Simulation summary

crystal & space group & system & theory & incompressibility [GPa] & measured \\
\hline
AgMnF6 & P-1, #2 & - & r²SCAN+U & 34 & - \\
intermetallic LaPd$_{2}$Al$_{9}$ & I4$_{1}$/amd & - & DFT (r2SCAN) & 102 & - \\
intermetallic MgYPd$_{4}$ & F$\bar{4}$3m & - & PET-OMat-S (machine-learned potential) & 119 & - \\
Nb$_{4}$C$_{3}$N & P6$_{3}$/mmc & - & DFT (r2SCAN) & 312 & - \\
monoclinic ZnAs$_{2}$ & - & - & DFT (r2SCAN) & 60 & bulk modulus 56 GPa \\
intermetallic RuAl & P4/mmm & - & PET-OMAD-S (machine-learned potential) & 205 & RuAl (Pm-3m): bulk modulus 208 GPa (polycrystal, experimental column of Table 8) \\
titanium molybdenum silicide (Ti$_{2}$MoSi$_{6}$) & C222 & - & DFT (r2SCAN) & 172 & - \\
intermetallic Mg$_{2}$CuAu$_{4}$ & I4/mmm & - & DFT (r2SCAN) & 105 & - \\
intermetallic Au$_{2}$Bi$_{3}$ & P6$_{3}$/mmc & - & DFT (r2SCAN) & 76 & - \\
rhodium cobalt carbide (RhCo$_{3}$C) & Pm$\bar{3}$m & using the RhCo$_{3}$N cell parameters & DFT (PBEsol) & 207 & - \\
Ba2LaGaS5 & Cmc21 & - & r²SCAN+rVV10 & 44 & - \\
ordered V$_{5}$Ge$_{1.5}$Si$_{1.5}$ & Fmm2 & - & DFT (r2SCAN) & 156 & - \\